Computed values

[GW (G0W0@r2SCAN)] Ba2In2O5 (C2/c, No. 15): computed energy gap = 2.42 eV; vs experiment: Ba2In2O5 (Ima2): optical gap 2.94 eV (at an unstated temperature, by diffuse reflectance spectroscopy, on a polycrystal)
[DFT (r2SCAN)] La2Rh2Au (Cmmm, No. 65): computed energy gap = 0.00 eV
[r2SCAN+rVV10] RbInTe (Cmcm): computed energy gap = 0.00 eV
[hybrid DFT (HSE06)] C6H12N2O4Pd (P-1, No. 2): computed energy gap = 4.86 eV
[hybrid DFT (HSE06)] LaPbSbO6 (P312, No. 149), pressurized to 20 GPa: computed energy gap = 4.20 eV
[GW (G0W0@PBE)] wurtzite GaP (P6_3mc, No. 186), pressurized to 1 GPa: computed energy gap = 2.06 eV; vs experiment: GaP (P63mc): band gap 2.19 eV (nanostructure, film, 10 K, photoluminescence excitation)
[hybrid DFT (HSE06)] Ba3Sc2O6 (I4/mmm): computed energy gap = 3.42 eV
[r2SCAN+rVV10] Mo3CoP4 (Pnnm, No. 58): computed energy gap = 0.00 eV
[hybrid DFT (HSE06)] C14H12N6S2 (P-1, No. 2): computed energy gap = 3.22 eV
[HSE12s] Ti5NbAl2C4 (P3m1, No. 156): computed energy gap = 0.00 eV
[hybrid DFT (HSE06)] PdAuF6 (P-1, No. 2): computed energy gap = 1.72 eV
[DFT (r2SCAN)] Ru2MoGa (Fm-3m, No. 225): computed energy gap = 0.00 eV
[DD-r2SCANH with spin-orbit coupling] Li2In2GeSe6 (Cc, No. 9), using the r2SCAN-rVV10 relaxed structure: computed energy gap = 2.52 eV; vs experiment: band gap 2.3 eV
[hybrid DFT (HSE06)] CuMgInTe3 (Cm, No. 8): computed energy gap = 1.42 eV
[HISS] CmAs (Fm-3m), (001) surface, 11.6 Å film: computed energy gap = 0.00 eV
[DFT (r2SCAN)] AlNbN2 (P63mc): computed energy gap = 0.77 eV